compound & symmetry & case & method & remark & result & lab value \\
\hline
RbTlSiSe3 & C2/m & - & r2SCAN+rVV10 & - & electric field gradient (EFG) Vzz at rubidium nuclei 2.83 ×10²¹ V/m²; Rb quadrupolar asymmetry parameter ηQ 0.11; magnitude of the Rb quadrupole coupling constant 9.15 MHz; Rb NQR frequency ν_NQR (highest line) 4.58 MHz; electric field gradient (EFG) Vzz at thallium nuclei -11.6 ×10²¹ V/m²; Tl quadrupolar asymmetry parameter ηQ 0.47 & - \\
Sr4SbP2 & I-42d & neutral Sb-on-P antisite, 28-atom cell & SCAN+rVV10 & - & average DOS within approximately ±0.4 eV of the Fermi level 0.713 states/eV per atom & - \\
FeScO2Br2 & Pmm2 & - & r2SCAN+U+rVV10 & - & theoretical electronic band gap of a single layer 2.02 eV & - \\
Ba2Pd4InSn3 & No. 115 & - & r2SCAN & - & nearest-neighbour Pd–Sn distance 2.70 Å; nearest-neighbour Pd–In distance 2.76 Å; nearest-neighbour Ba–Pd distance 3.56 Å & - \\
Sc2PdGa3 & No. 69 & - & r2SCAN & - & mean Bader basin volume V_Bader of Sc 11.5 Å^3; mean Bader basin volume V_Bader of Pd 23.0 Å^3; mean Bader basin volume V_Bader of Ga 19.6 Å^3 & - \\
B1 InSe & - & ε_[001] = +2%, uniaxial & LDA & without LO-TO splitting & highest phonon wavenumber at q = 0 (without LO–TO splitting) 115 cm^-1 & unstrained InSe (gamma (layered), R3m): highest zone-centre phonon = 227 cm⁻¹ (Raman) \\
Na3AcPu2S6 & No. 12 & - & r2SCAN & - & heat of formation -1.99 eV per atom & - \\
ZrMoN & No. 129 & (100) face, 6.4 Å thick film & r2SCAN & - & average DOS within approximately ±0.2 eV of the Fermi level 0.818 states/eV per atom & - \\
NiAu7 & No. 225 & - & r2SCAN & - & stiffness coefficient c11 179 GPa; stiffness coefficient c12 149 GPa; stiffness coefficient c44 33.6 GPa & - \\
Ca2Mg4Zn & R-3m & - & r2SCAN & - & 3d-projected electron count per Zn site in the occupied bands 10; mean energy of the filled zinc 3d states measured from the Fermi level -7.23 eV & - \\
YNi2Sn & No. 194 & - & r2SCAN & - & bulk modulus K 108 GPa & - \\
K2SbCl5 & No. 14 & - & r2SCAN+rVV10 & - & shear elastic modulus 8.4 GPa; elastic modulus 21.8 GPa; Poisson's ratio 0.30; density 2.81 g/cm^3; hydrostatic bulk modulus 18.0 GPa; universal anisotropy factor AU 0.66 & - \\